Calculated properties

formula; symmetry; system; theory; result; expt.
BTeF; Amm2; -; rVV10; min. optical phonon freq. at Γ (imag. as negative) 57.83 cm-1; -
orthorhombic-I HfO2; Pbca; -; r²SCAN; "highest phonon frequency ω_max 784 cm-1; phonon band center 369 cm-1; Θ_D from the first moment of the phonon DOS 708 K; maximum phonon gap width Δω_max 0 cm-1; zero-point energy (ZPE) 68.6 meV/atom; specific heat at constant volume at 298 K 0.268 J/(g K)"; HfO2 (P21/c): Debye temperature = 484 K (polycrystal, from elastic constants, from sonic-resonance elastic moduli)
C21H16O3; P2_1; -; r²SCAN+rVV10; "b-axis hole effective mass 6.9 m_e; hole eff. mass (a direction) 7.4 m_e"; -
Mn2O(AsO4); Pnnm; (110) surface, on: cation; r²SCAN+U; "CO adsorption energy (ΔE_ads) at a cationic metal or metalloid center -0.34 eV; H2O adsorption energy (ΔE_ads) at a cationic metal or metalloid center -0.89 eV; cation-site adsorption energy of CO relative to that of H2O 0.55 eV"; -
AlTiO3; P1; -; r²SCAN+U shifted to the HSE06 gap; "calculated offset of the absorption onset above the band gap 0.07 eV; direct absorption onset at α = 10 μm⁻¹ 2.83 eV; coefficient of direct absorption for 589 nm light 0.00 per μm; photovoltaic efficiency limit of a 0.5 μm film from direct optical transitions 14.4 %"; -
BaFe(AsO4)2; C2/m; -; r²SCAN+U; "energy above the hull (EAH) 65 meV/atom; ρ_calc 4.60 g/cm³"; -
InCrCl6; C2; -; r²SCAN+U+rVV10; "energy above the hull (EAH) 7 meV/atom; ρ_calc 3.24 g/cm³"; -
Cs3KRe2O8; C2/m; -; r²SCAN; b-axis hole effective mass 5.6 m_e; -
BiTiSbO6; P312; -; r²SCAN; CBM effective mass 1.10 m_e; -
CuCrO2; Cmcm; under 6 GPa; LDA; highest spin moment of any atom 2.750 μ_B; CuCrO2 (R-3m) at ambient pressure: ordered moment = 2.8 μB (single crystal, for Cr, 5 K, neutron diffraction)
NiIr2Se4; C2/m; -; r²SCAN; "shortest Ir–neighbor distance in the first coordination shell 2.464 angstrom; largest Ir–ligand distance in the first coordination shell 2.772 angstrom"; -
TlNiCoCl6; P312; -; r²SCAN+U+rVV10 shifted to the HSE06 gap; "calculated offset of the absorption onset above the band gap 0.25 eV; direct absorption onset at α = 10 μm⁻¹ 3.00 eV; coefficient of direct absorption for 589 nm light 0.00 per μm; photovoltaic efficiency limit of a 0.5 μm film from direct optical transitions 8.1 %"; -
inverse perovskite Ba3GeO; Pnma; CB electrons; HSE06+SOC; "S at carrier concentration 1e+18 cm⁻³ and T = 300 K -378 uV/K; S at carrier concentration 1e+19 cm⁻³ and T = 300 K -193 uV/K; S at carrier concentration 1e+20 cm⁻³ and T = 300 K -75 uV/K; S at carrier concentration 1e+21 cm⁻³ and T = 300 K -33 uV/K"; -
K3NaCr2Cl9; P-3m1; -; r²SCAN+U+rVV10 shifted to the HSE06 gap; "ordinary refractive index at 589 nm 1.55; refractive index for 589 nm light polarised parallel to the c-axis 1.31"; -
YRuIr2B; P4/mmm; -; r²SCAN; "number of electrons in occupied 2p states per B atom 2.6; barycentre of the filled part of the B 2p band referenced to the Fermi energy -5.00 eV"; -
KYO2; P6_3/mmc; (11-20) surface, film 3.4 angstroms in thickness; r²SCAN+D3(BJ); surface IP 3.98 eV; -